With r2SCAN, averaged at 300 K, we obtain for InTeI (Cmc21) a mean hole mass of 0.61 mₑ.

Calculations on PdZr2S4 (Cm) with r2SCAN, averaged at 300 K yield a mean hole mass of 0.79 mₑ.

With a calculation of effective masses (r2SCAN on HSE06's structure, without spin-orbit coupling), we obtain for Cu4TiTe4 (P-43m) a mean hole mass of 0.757 mₑ, a density-of-states mass of the electrons of 13.202 mₑ, an electron mass in the lightest direction of 2.78 mₑ, an electron mass in the heaviest direction of 2.78 mₑ, an electrons' distance to the next band at their edge of 0.44 eV and a density-of-states mass of the holes of 3.869 mₑ.

With r2SCAN, averaged at 300 K, we obtain for CALYO (CaYAlO4) (I4mm) a mean hole mass of 1.21 mₑ.

With r2SCAN+D4, averaged at 300 K, we obtain for GeSb2Te4 (R3m) a mean hole mass of 0.28 mₑ.

With a calculation of effective masses (r2SCAN on HSE06's structure, without spin-orbit coupling), we obtain for gallium oxide (Ga2O3) (P-3m1) a mean hole mass of 2.43 mₑ, a density-of-states mass of the electrons of 0.34 mₑ, an electron mass in the lightest direction of 0.30 mₑ, an electron mass in the heaviest direction of 0.47 mₑ, an electrons' distance to the next band at their edge of 3.06 eV and a density-of-states mass of the holes of 9.54 mₑ. When Ga2O3 (beta, monoclinic, C2/m) is measured, the electron mass is 0.28 m_e.

With r2SCAN, averaged at 300 K, we obtain for CaSnI4 (Pmm2) a mean hole mass of 0.62 mₑ.

With a calculation of effective masses (r2SCAN on HSE06's structure, without spin-orbit coupling), we obtain for Zn2Sb3Br (C2/c) a mean hole mass of 0.76 mₑ, a density-of-states mass of the electrons of 0.43 mₑ, an electron mass in the lightest direction of 0.18 mₑ, an electron mass in the heaviest direction of 0.38 mₑ, an electrons' distance to the next band at their edge of 0.95 eV and a density-of-states mass of the holes of 1.53 mₑ.

With r2SCAN+rVV10, averaged at 300 K, we obtain for ordered GaPSe0.75S3.25 (P1) a mean hole mass of 1.44 mₑ.

Calculations on KMn2SbSe (I4mm) with r2SCAN, averaged at 300 K yield a mean hole mass of 0.42 mₑ.

With r2SCAN, averaged at 300 K, we obtain for Tl2Ge4O9 (P63/m) a mean hole mass of 1.73 mₑ.

Calculations on Tl3TaS4 (I-43m) with a calculation of effective masses (r2SCAN on HSE06's structure, without spin-orbit coupling) yield a mean hole mass of 1.30 mₑ, a density-of-states mass of the electrons of 3.026 mₑ, an electron mass in the lightest direction of 1.173 mₑ, an electron mass in the heaviest direction of 1.173 mₑ, an electrons' distance to the next band at their edge of 0.00 eV and a density-of-states mass of the holes of 5.002 mₑ.

With a calculation of effective masses (r2SCAN on HSE06's structure, without spin-orbit coupling), we obtain for KMgP (P4/nmm) a mean hole mass of 0.96 mₑ, a density-of-states mass of the electrons of 0.24 mₑ, an electron mass in the lightest direction of 0.24 mₑ, an electron mass in the heaviest direction of 0.29 mₑ, an electrons' distance to the next band at their edge of 0.25 eV and a density-of-states mass of the holes of 3.27 mₑ.

With r2SCAN, averaged at 300 K, we obtain for MgGeO3 (C2/m) a mean hole mass of 3.95 mₑ.

With a calculation of effective masses (r2SCAN on HSE06's structure, without spin-orbit coupling), we obtain for Rb2ScInO4 (P2/m) a mean hole mass of 2.40 mₑ, a density-of-states mass of the electrons of 0.37 mₑ, an electron mass in the lightest direction of 0.32 mₑ, an electron mass in the heaviest direction of 0.49 mₑ, an electrons' distance to the next band at their edge of 0.82 eV and a density-of-states mass of the holes of 9.71 mₑ.

With r2SCAN, averaged at 300 K, we obtain for BaSb2O4 (C2/m) a mean hole mass of 1.61 mₑ.

Calculations on Rb2InCrBr6 (P-1) with r2SCAN, averaged at 300 K yield a mean hole mass of 0.59 mₑ.

Calculations on Hg2InSe3I (P21) with r2SCAN+rVV10, averaged at 300 K yield a mean hole mass of 0.84 mₑ.

With r2SCAN+rVV10, averaged at 300 K, we obtain for HfOS (P213) a mean hole mass of 1.26 mₑ.

Calculations on LiSi2N3 (Cmc21) with r2SCAN, averaged at 300 K yield a mean hole mass of 1.97 mₑ.

With r2SCAN, averaged at 300 K, we obtain for lead indium tantalate (Pb2InTaO6) (R3) a mean hole mass of 1.72 mₑ.

With r2SCAN, averaged at 300 K, we obtain for NbSeBr (P63mc) a mean hole mass of 1.15 mₑ.

With r2SCAN+D4, averaged at 300 K, we obtain for Li5CuI6 (P31m) a mean hole mass of 11.04 mₑ.

Calculations on indium selenoiodide (InSeI) (R3m) with a calculation of effective masses (r2SCAN on HSE06+D3's structure, without spin-orbit coupling) yield a mean hole mass of 1.17 mₑ, a density-of-states mass of the electrons of 0.17 mₑ, an electron mass in the lightest direction of 0.16 mₑ, an electron mass in the heaviest direction of 0.21 mₑ, an electrons' distance to the next band at their edge of 4.06 eV and a density-of-states mass of the holes of 2.61 mₑ.